Calculated properties

rhombohedral MgCdO2 (space group R3m) | GGA-PBEsol | elastic constant C33 206.1 GPa | elastic constant C44 22.58 GPa | Poisson's ratio (Hill average) 0.379 | longitudinal speed of sound in a polycrystal 5.376 km/s | transverse speed of sound in a polycrystal 2.374 km/s | elastic Debye temperature 331.7 K
La2O2(CO3) (space group C2/c) | r²SCAN (remark: without LO-TO splitting) | highest zone-center phonon frequency 1568 cm-1
rhombohedral Pb3CdSnS5 (space group R3m), -1% [0001] uniaxial strain | PET-OMat-S (machine-learned potential) | lowest optical phonon at the zone centre (negative if imaginary) 31.25 cm⁻¹
tetragonal Fr5CuO2Se (space group P4/mmm) | GGA-PBEsol | lowest optical phonon at the zone centre (negative if imaginary) 17.88 cm⁻¹
Ni3CuGa2 (space group P4/mmm) | r²SCAN | width of hyperbolic range 0.00 eV | mean interband ε2 from 800 to 2500 nm 27
orthorhombic La4Zn3O9 (space group Pnma) | r²SCAN | mean Bader charge (La) 2.12 e | mean Bader charge (Zn) 1.29 e | mean Bader charge (O) -1.37 e
cubic praseodymium hexaboride (space group Pm-3m) | r²SCAN | nearest neighbours (B–B) 1.66 Å | nearest neighbours (Pr–B) 3.04 Å
tetragonal CsRbTl2Cl8 (space group I-4) | r2SCAN+rVV10 shifted to the HSE06 gap | refractive index at long wavelengths 1.74 | electronic permittivity 3.03 | refractive index at 589 nm 1.79 | birefringence at long wavelengths 0.017 | birefringence at 589 nm 0.018 | Abbe number 21
half-Heusler ZrRuSb | r²SCAN | mean Bader charge (Zr) 1.58 e | mean Bader charge (Ru) -1.24 e | mean Bader charge (Sb) -0.34 e
orthorhombic Ba4Ga3Sn (space group Pmm2) | r²SCAN | electrons per atom (filled shells, Sn 5s) 1.5 | band centre from the Fermi level (filled shells, Sn 5s) -6.87 eV | electrons per atom (filled shells, Sn 5p) 3.7 | band centre from the Fermi level (filled shells, Sn 5p) -1.57 eV
tetragonal RbCuC2 (space group P42/mmc) | HSE | volume 26.0 Å³/atom; vs measured: volume 25.13 Å³/atom (diffraction)
monoclinic C2N4O4S3 (space group C2/c), (001) plane strained biaxially by -1% | LDA | hole mass (harmonic mean over directions) 5.979 m_e